First-principles data

Compound & Space group & Functional & Result & measured \\
\hline
Cu$_3$Au$_8$Al$_2$ & C2/m, #12 & DFT (r2SCAN) & energy above the convex hull 59 meV per atom; cohesive energy 3.68 eV per atom; N(E$_F$) 0.33 per eV per atom; bare Sommerfeld coefficient 10.1 mJ/(mol K²); mass density 13.9 g/cm³; formation energy with SOC -0.133 eV per atom & - \\
VW$_8$Mo$_4$ & R$\bar{3}$m, #166 & DFT (r2SCAN) & energy above the convex hull 10 meV per atom; cohesive energy 7.03 eV per atom; N(E$_F$) 0.38 per eV per atom; bare Sommerfeld coefficient 11.8 mJ/(mol K²); mass density 15.59 g/cm³; formation energy with SOC -0.023 eV per atom & - \\
Hf$_3$Ga$_2$Al$_2$ & Immm, #71 & DFT (r2SCAN) & energy above the convex hull 92 meV per atom; cohesive energy 5.04 eV per atom; N(E$_F$) 0.28 per eV per atom; bare Sommerfeld coefficient 4.69 mJ/(mol K²); mass density 9.66 g/cm³; formation energy with SOC -0.474 eV per atom & - \\
Sc$_2$Cr$_3$Si$_4$ & P2$_1$/c, #14 & DFT (r2SCAN) & energy above the convex hull 0.0 meV per atom; cohesive energy 4.66 eV per atom; N(E$_F$) 0.19 per eV per atom; bare Sommerfeld coefficient 4.05 mJ/(mol K²); mass density 4.68 g/cm³ & - \\
Sc$_4$C$_2$TeSe & P$\bar{6}$m2, #187 & DFT (r2SCAN) & energy above the convex hull 0.0 meV per atom; cohesive energy 5.72 eV per atom; N(E$_F$) 0.19 per eV per atom; bare Sommerfeld coefficient 3.60 mJ/(mol K²); mass density 4.93 g/cm³; formation energy with SOC -1.204 eV per atom & - \\
GaCr$_2$Te$_4$ & Fd$\bar{3}$m, #227 & r2SCAN+rVV10 & energy above the convex hull 31 meV per atom; cohesive energy 3.35 eV per atom; N(E$_F$) 0.29 per eV per atom; bare Sommerfeld coefficient 4.76 mJ/(mol K²); mass density 6.01 g/cm³; formation energy with SOC -0.405 eV per atom & - \\
Ca$_2$MnGa$_3$ & P6$_3$/mmc, #194 & DFT (r2SCAN) & energy above the convex hull 18 meV per atom; cohesive energy 3.12 eV per atom; N(E$_F$) 0.31 per eV per atom; bare Sommerfeld coefficient 4.32 mJ/(mol K²); mass density 4.73 g/cm³ & - \\
LaCu$_4$Ge$_2$ & Cmmm, #65 & DFT (r2SCAN) & energy above the convex hull 74 meV per atom; cohesive energy 4.25 eV per atom; N(E$_F$) 0.30 per eV per atom; bare Sommerfeld coefficient 4.97 mJ/(mol K²); mass density 7.83 g/cm³ & - \\
MgPdPtAu & Pmmm, #47 & DFT (r2SCAN) & energy above the convex hull 29 meV per atom; cohesive energy 4.28 eV per atom; N(E$_F$) 0.51 per eV per atom; bare Sommerfeld coefficient 4.80 mJ/(mol K²); mass density 13.75 g/cm³; formation energy with SOC -0.544 eV per atom & - \\
WRhIr$_4$ & Cmmm, #65 & DFT (r2SCAN) & energy above the convex hull 26 meV per atom; cohesive energy 7.21 eV per atom; N(E$_F$) 0.56 per eV per atom; bare Sommerfeld coefficient 7.98 mJ/(mol K²); mass density 20.39 g/cm³; formation energy with SOC -0.226 eV per atom & - \\
Mn2AlO6 & P-31m & r2SCAN+U & energy above the convex hull 111 meV per atom; N(E$_F$) 0.67 per eV per atom; bare Sommerfeld coefficient 14.31 mJ/(mol K²); mass density 4.75 g/cm³ & - \\
TiTaCr & Amm2, #38 & DFT (r2SCAN) & energy above the convex hull 93 meV per atom; cohesive energy 5.29 eV per atom; N(E$_F$) 0.57 per eV per atom; bare Sommerfeld coefficient 3.99 mJ/(mol K²); mass density 9.95 g/cm³; formation energy with SOC 0.087 eV per atom & - \\
Na$_2$Cd$_2$F$_7$ & Cmmm, #65 & DFT (r2SCAN) & energy above the convex hull 81 meV per atom; cohesive energy 3.31 eV per atom; N(E$_F$) 0.67 per eV per atom; bare Sommerfeld coefficient 17.4 mJ/(mol K²); mass density 4.27 g/cm³ & - \\
Ti$_2$Pd$_3$Cu$_4$ & C2/m, #12 & DFT (r2SCAN) & energy above the convex hull 40 meV per atom; cohesive energy 4.49 eV per atom; N(E$_F$) 0.38 per eV per atom; bare Sommerfeld coefficient 7.92 mJ/(mol K²); mass density 9.13 g/cm³ & - \\
ordered Hf$_{0.5}$Zr$_{1.5}$Ga & Fmm2, #42 & DFT (r2SCAN) & energy above the convex hull 4 meV per atom; cohesive energy 5.36 eV per atom; N(E$_F$) 0.84 per eV per atom; bare Sommerfeld coefficient 5.91 mJ/(mol K²); mass density 8.12 g/cm³; formation energy with SOC -0.513 eV per atom & - \\
Sc2CoIr & P4/mmm & DFT (r2SCAN) & energy above the convex hull 36 meV per atom; cohesive energy 5.70 eV per atom; N(E$_F$) 0.24 per eV per atom; bare Sommerfeld coefficient 2.32 mJ/(mol K²); mass density 8.81 g/cm³; formation energy with SOC -0.718 eV per atom & - \\
Hf3Ru4Sb & R-3m & DFT (r2SCAN) & energy above the convex hull 37 meV per atom; cohesive energy 6.54 eV per atom; N(E$_F$) 0.48 per eV per atom; bare Sommerfeld coefficient 8.96 mJ/(mol K²); mass density 13.14 g/cm³; formation energy with SOC -0.693 eV per atom & - \\
Sr2NiRh3 & R-3m & DFT (r2SCAN) & energy above the convex hull 10 meV per atom; cohesive energy 4.31 eV per atom; N(E$_F$) 0.84 per eV per atom; bare Sommerfeld coefficient 11.82 mJ/(mol K²); mass density 8.17 g/cm³ & - \\
Sc4Pd5Ag & P4/mmm & DFT (r2SCAN) & energy above the convex hull 28 meV per atom; cohesive energy 4.75 eV per atom; N(E$_F$) 0.56 per eV per atom; bare Sommerfeld coefficient 13.3 mJ/(mol K²); mass density 7.82 g/cm³ & - \\
CuSn$_4$ & P4/mmm, #123 & DFT (r2SCAN) & energy above the convex hull 129 meV per atom; cohesive energy 3.26 eV per atom; N(E$_F$) 0.48 per eV per atom; bare Sommerfeld coefficient 5.70 mJ/(mol K²); mass density 7.19 g/cm³; formation energy with SOC 0.131 eV per atom & - \\
Ca$_2$CoAuN & P4/mmm, #123 & DFT (r2SCAN) & energy above the convex hull 28 meV per atom; cohesive energy 4.16 eV per atom; N(E$_F$) 0.39 per eV per atom; bare Sommerfeld coefficient 4.60 mJ/(mol K²); mass density 6.48 g/cm³; formation energy with SOC -0.740 eV per atom & - \\
hcp hafnium (Hf) & P6$_3$/mmc, #194 & DFT (r2SCAN) & energy above the convex hull 0.0 meV per atom; cohesive energy 6.36 eV per atom; N(E$_F$) 0.62 per eV per atom; bare Sommerfeld coefficient 1.46 mJ/(mol K²); mass density 13.26 g/cm³ & cohesive energy = 6.35 eV per atom (0 K), Sommerfeld coefficient = 2.16 mJ/(mol K²) (hex), density = 13.3 g/cm³ (hcp, 298 K) \\
Ba2Au6GeSb & C2/m & DFT (r2SCAN) & energy above the convex hull 122 meV per atom; cohesive energy 3.60 eV per atom; N(E$_F$) 0.35 per eV per atom; bare Sommerfeld coefficient 8.1 mJ/(mol K²); mass density 10.64 g/cm³; formation energy with SOC -0.493 eV per atom & - \\
Sr$_3$Mg$_3$Ag$_2$ & Pnma, #62 & DFT (r2SCAN) & energy above the convex hull 42 meV per atom; cohesive energy 2.19 eV per atom; N(E$_F$) 0.68 per eV per atom; bare Sommerfeld coefficient 12.80 mJ/(mol K²); mass density 3.72 g/cm³ & - \\
Y2RuPt3Si4 & P-4m2 & DFT (r2SCAN) & energy above the convex hull 0.0 meV per atom; cohesive energy 6.18 eV per atom; N(E$_F$) 0.28 per eV per atom; bare Sommerfeld coefficient 6.7 mJ/(mol K²); mass density 9.61 g/cm³; formation energy with SOC -1.154 eV per atom & - \\
BaNiSn$_6$ & R$\bar{3}$m, #166 & DFT (r2SCAN) & energy above the convex hull 95 meV per atom; cohesive energy 3.50 eV per atom; N(E$_F$) 0.28 per eV per atom; bare Sommerfeld coefficient 5.28 mJ/(mol K²); mass density 6.67 g/cm³; formation energy with SOC -0.218 eV per atom & - \\
Ta$_6$Mo & C2/m, #12 & DFT (r2SCAN) & energy above the convex hull 8 meV per atom; cohesive energy 7.69 eV per atom; N(E$_F$) 1.04 per eV per atom; bare Sommerfeld coefficient 17.15 mJ/(mol K²); mass density 15.87 g/cm³; formation energy with SOC -0.070 eV per atom & - \\
HfTiFeIr & F-43m & DFT (r2SCAN) & energy above the convex hull 47 meV per atom; cohesive energy 6.34 eV per atom; N(E$_F$) 0.40 per eV per atom; bare Sommerfeld coefficient 3.80 mJ/(mol K²); mass density 12.67 g/cm³; formation energy with SOC -0.637 eV per atom & - \\
tetrahedrite Cu$_{12}$Sb$_4$S$_{13}$ & - & DFT (r2SCAN) & energy above the convex hull 12 meV per atom; cohesive energy 3.60 eV per atom; N(E$_F$) 0.60 per eV per atom; bare Sommerfeld coefficient 41.2 mJ/(mol K²); mass density 5.06 g/cm³; formation energy with SOC -0.308 eV per atom & density = 4.97 g/cm³ (tetrahedrite, natural mineral), formation enthalpy = -929.8 kJ/mol (powder, 298 K, EMF with a Cu+ solid electrolyte) \\
Hf$_2$Cu$_2$Zn & P4/mbm, #127 & DFT (r2SCAN) & energy above the convex hull 43 meV per atom; cohesive energy 4.58 eV per atom; N(E$_F$) 0.58 per eV per atom; bare Sommerfeld coefficient 6.80 mJ/(mol K²); mass density 11.14 g/cm³; formation energy with SOC -0.182 eV per atom & - \\
LiAg & I4$_1$/amd, #141 & DFT (r2SCAN) & energy above the convex hull 17 meV per atom; cohesive energy 2.38 eV per atom; N(E$_F$) 0.32 per eV per atom; bare Sommerfeld coefficient 1.50 mJ/(mol K²); mass density 5.80 g/cm³ & LiAg (CsCl type, Pm-3m): density = 5.99 g/cm³ \\
Heusler Cu$_2$MnIn & - & DFT (r2SCAN) & energy above the convex hull 4 meV per atom; cohesive energy 3.41 eV per atom; N(E$_F$) 0.34 per eV per atom; bare Sommerfeld coefficient 3.16 mJ/(mol K²); mass density 8.39 g/cm³ & density = 8.24 g/cm³ (Heusler) \\